{"formula": "Ta2C (P-3m1, 3 atoms per cell)", "source": "experimental", "volume of the conventional unit cell": "40.77 Å³, or 13.59 Å³ per atom"}
{"formula": "PH3O4 (P212121, 64 atoms per cell, 295 K, diffraction)", "source": "experimental", "volume of the conventional unit cell": "549 Å³, or 8.58 Å³ per atom"}
{"formula": "K3Cu8S6 (C2/m, Z = 2, diffraction)", "source": "experimental", "volume of the conventional unit cell": "636.6 Å³, or 18.72 Å³ per atom"}
{"formula": "InSb (F-43m, Z = 4, powder X-ray diffraction)", "source": "experimental", "volume of the conventional unit cell": "272 Å³, or 34.00 Å³ per atom"}
{"formula": "Fe3Si (α1, DO3 type, Fm-3m, Z = 4)", "source": "experimental", "volume of the conventional unit cell": "176.4 Å³, or 11.02 Å³ per atom"}
{"formula": "SrSn2Pt (Cmcm, 16 atoms per cell, single crystal, X-ray diffraction)", "source": "experimental", "volume of the conventional unit cell": "409.5 Å³, or 25.59 Å³ per atom"}
{"formula": "HC4Br2NO2 (P21/c, 40 atoms per cell, 298 K, diffraction)", "source": "experimental", "volume of the conventional unit cell": "637.7 Å³, or 15.94 Å³ per atom"}
{"formula": "CuS (P63/mmc, 12 atoms per cell, diffraction)", "source": "experimental", "volume of the conventional unit cell": "205.1 Å³, or 17.09 Å³ per atom"}
{"formula": "SrPd2Ge2 (ThCr2Si2 type, I4/mmm, 10 atoms per cell, X-ray powder diffraction)", "source": "experimental", "volume of the conventional unit cell": "197.4 Å³, or 19.74 Å³ per atom"}
{"formula": "WC (WC type, P-6m2, Z = 1)", "source": "experimental", "volume of the conventional unit cell": "20.6 Å³, or 10.30 Å³ per atom"}
{"formula": "AgI (zincblende (B3), F-43m, 8 atoms per cell)", "source": "experimental", "volume of the conventional unit cell": "273.4 Å³, or 34.17 Å³ per atom"}
{"formula": "SiNi2O4 (Fd-3m, 56 atoms per cell, 296 K, diffraction)", "source": "experimental", "volume of the conventional unit cell": "520.5 Å³, or 9.30 Å³ per atom"}